Calculated properties

Within r²SCAN, LaMgB<sub>3</sub>O<sub>7</sub> (space group Cmme, no. 67) (evaluated at temperature T = 600 K) is found to have a phononic part of the thermal conductivity for heat flow along the crystallographic a axis of 5.9 W/m-K, a lattice thermal conductivity along the b axis of 6.4 W/m-K and a lattice thermal conductivity along [001] of 4.2 W/m-K.

CrPt<sub>2</sub>Cu (space group P4/mmm, no. 123) was studied in r²SCAN (remark: metallic, and in good metals electrons carry most of the heat), where its B/G equals 2.29, its longitudinal sound velocity v<sub>L</sub> equals 4.67 km s⁻¹, its v<sub>t</sub> equals 2.45 km s⁻¹, its average sound velocity equals 2.75 km s⁻¹, its Debye temp. equals 339 K and its minimum phonon thermal conductivity equals 0.92 W/m-K.

Within r²SCAN, LaNi<sub>3</sub>Ga<sub>2</sub> (space group P6/mmm, no. 191) is found to have an elastic constant C<sub>11</sub> of 182 GPa, an elastic constant C<sub>12</sub> of 84.5 GPa, an elastic constant C<sub>13</sub> of 95.3 GPa, an elastic constant C<sub>33</sub> of 215 GPa and an elastic constant C<sub>44</sub> of 45.8 GPa.

W<sub>5</sub>RuIr<sub>4</sub>(110) surface (space group P4/mmm, no. 123) (slab thickness = 7.8 Å) was studied in HSE06, where its electronic DOS in a window of about ±0.2 eV centered on the Fermi energy equals 0.685 states/eV per atom.

Y<sub>4</sub>Se<sub>3</sub>S (space group Cmmm, no. 65) was studied in r²SCAN, where its enthalpy of formation equals -2.08 eV atom⁻¹.

As measured, unstrained Ca3Cu2Zn2P4 (P-3m1) has a volume of 18.71 Å³/atom (diffraction). Ca<sub>3</sub>Cu<sub>2</sub>Zn<sub>2</sub>P<sub>4</sub> (space group P-3m1, no. 164) (-4.5% [0001] uniaxial strain) was studied in PET-MAD-S 1.6 (machine-learned potential), where its volume per atom equals 18.1 Å^3/atom.

Within BEEF-vdW, Rh<sub>3</sub>Pd<sub>5</sub> (space group I-4m2, no. 119) is found to have a volume per atom of 15.2 Å^3/atom.

Within r2SCAN+rVV10 and r2SCAN, HgC4N2H4Br2 (space group C2/m) is found to have a frequency of the strongest IR mode of 1436 cm⁻¹, a highest infrared intensity among the vibrational modes of 315 km/mol, a total infrared absorption intensity of 1125 km/mol and a wavenumber of the highest-lying longitudinal polar phonon of 3178 cm⁻¹.

a Pd(111) coating on WO<sub>3</sub>(010) was studied in r2SCAN+rVV10 (remark: this method failed a lab check: a work of adhesion's change between two substrates), where its W<sub>sep</sub> equals 0.62 J/m^2, its work of adhesion (limited to the metal's work of cohesion) equals 0.62 J/m^2 and its θ<sub>c</sub> equals 132 °.

Within r²SCAN, ZnSc<sub>5</sub>Se<sub>4</sub> (space group I4/m, no. 87) is found to have a mean atoms-in-molecules (AIM) charge on Zn of -1.86 e, a mean atoms-in-molecules (AIM) charge on Sc of 1.57 e and a mean atoms-in-molecules (AIM) charge on Se of -1.50 e.

Within HSE06 + spin-orbit coupling, holes in BiGaO3 (space group R3c) is found to have a S at carrier concentration 1e+18 cm⁻³ and T = 300 K of 728 μV/K, a S at carrier concentration 1e+19 cm⁻³ and T = 300 K of 530 μV/K, a S at carrier concentration 1e+20 cm⁻³ and T = 300 K of 335 μV/K and a S at carrier concentration 1e+21 cm⁻³ and T = 300 K of 158 μV/K.

The (321) surface of Fe7Pt (space group Im-3m) was studied in r²SCAN, where its surface energy equals 2.53 J/m^2.

Within r2SCAN+rVV10, Ba5As2O2 (space group Fmmm) is found to have a bandgap pressure coefficient α<sub>P</sub> of 11.9 meV/GPa, a theoretical change in band gap per unit volumetric strain of -0.49 eV, a theoretical derivative of the smallest direct gap with respect to ln V of -0.56 eV and a K of 41.3 GPa.

VRu3 (space group Pm-3m) was studied in r²SCAN, where its G-modulus equals 147 GPa and its elastic modulus equals 380 GPa.

Within HSE06 + spin-orbit coupling, n-type carriers in HgCd<sub>3</sub>S<sub>4</sub> (space group Pmn2<sub>1</sub>, no. 31) is found to have a S at carrier concentration 1e+18 cm⁻³ and T = 300 K of -256 μV/K, a S at carrier concentration 1e+19 cm⁻³ and T = 300 K of -95 μV/K and a S at carrier concentration 1e+20 cm⁻³ and T = 300 K of -25 μV/K.

FrYTe<sub>2</sub> (space group R-3m, no. 166) was studied in r2SCAN+rVV10, where its hull distance equals 0.0 meV per atom, its ρ<sub>calc</sub> equals 5.92 g cm⁻³ and its DFT+SOC formation energy equals -1.627 eV atom⁻¹.